{"formula": "fluorite-type CoSi2", "observed": "formation enthalpy -100 kJ/mol", "xc": "MACE-MPA-0 (machine-learned potential)", "ΔHf [eV/atom]": -0.49}
{"formula": "orthorhombic Hf2 O7 Sr3", "sg": "Ccce, No. 68", "xc": "r²SCAN", "ΔHf [eV/atom]": -3.53}
{"formula": "orthorhombic Sn2 Ta3 V3", "sg": "Pmm2, No. 25", "xc": "r²SCAN", "ΔHf [eV/atom]": -0.05}
{"formula": "tetragonal Al5 Co1 Nb1", "sg": "P4/mmm, No. 123", "xc": "r²SCAN", "ΔHf [eV/atom]": -0.37}
{"formula": "monoclinic K3 Nd2 Sb1 Te6", "sg": "C2/m, No. 12", "xc": "r2SCAN+rVV10", "ΔHf [eV/atom]": -1.31}
{"formula": "monoclinic S1 Sb3 Sc1 Se4 Te1", "sg": "Pm, No. 6", "xc": "LDA", "ΔHf [eV/atom]": -0.57}
{"formula": "Ni5SiP", "sg": "P4/mmm", "xc": "MACE-MPA-0 (machine-learned potential)", "ΔHf [eV/atom]": -0.48}
{"formula": "galena (PbS)", "sg": "Fm-3m, No. 225", "observed": "formation enthalpy -100.4 kJ/mol (298 K)", "xc": "r2SCAN+D3", "ΔHf [eV/atom]": -0.68}
{"formula": "cubic Cd3 O12 Sr1 Ti4", "sg": "Im-3, No. 204", "xc": "r²SCAN", "ΔHf [eV/atom]": -2.76}
{"formula": "Fe5Ga3Ge2", "sg": "Cmcm", "xc": "r²SCAN", "ΔHf [eV/atom]": -0.05}
{"formula": "triclinic Ge1 S4", "sg": "P1, No. 1", "xc": "r2SCAN+rVV10", "ΔHf [eV/atom]": -0.22}
{"formula": "orthorhombic Bi1 Ca1 O5 V1", "sg": "Pbca, No. 61", "xc": "r2SCAN+U", "ΔHf [eV/atom]": -2.49}
{"formula": "CuAg2Zn4", "sg": "P1", "xc": "r²SCAN", "ΔHf [eV/atom]": -0.03}
{"formula": "trigonal Ga2 La1 Pt2 Sr1", "sg": "P-3m1, No. 164", "xc": "GGA-PBEsol", "ΔHf [eV/atom]": -0.89}
{"formula": "tetragonal Ga3 Rh1", "sg": "P4_2/mnm, No. 136", "observed": "formation enthalpy -179.6 kJ/mol (powder, high-temperature direct synthesis calorimetry)", "xc": "r2SCAN+rVV10", "ΔHf [eV/atom]": -0.42}
{"formula": "MgAu3In2", "sg": "P-3m1", "xc": "HSE", "remark": "doubtful: it includes the strain energy of another functional's geometry", "ΔHf [eV/atom]": -0.28}